* In2VO5 [Pna21, orthorhombic]: r2SCAN+U cell volume per atom 11.7 Å³/atom [measured: In2VO5 (Pnma): volume 11.62 Å³/atom (diffraction)]
* ThCr2Si2-type SrCo2Si2 [I4/mmm], (101) surface, ending in Si over Co: r2SCAN meta-GGA Si surface-atom displacement along the outward normal, referenced to the slab center 0.01 angstrom
* amorphous Ta38Ga26Ti22Si14 oxide: r2SCAN+rVV10 (remark: a learned potential made the glass) clamped-ion relative permittivity 3.85, total static dielectric constant 13.9
* InAl4SbAs4 [R3m, rhombohedral], +1% biaxial strain parallel to (11-20): HSEsol+SOC calculated band-gap energy 1.06 eV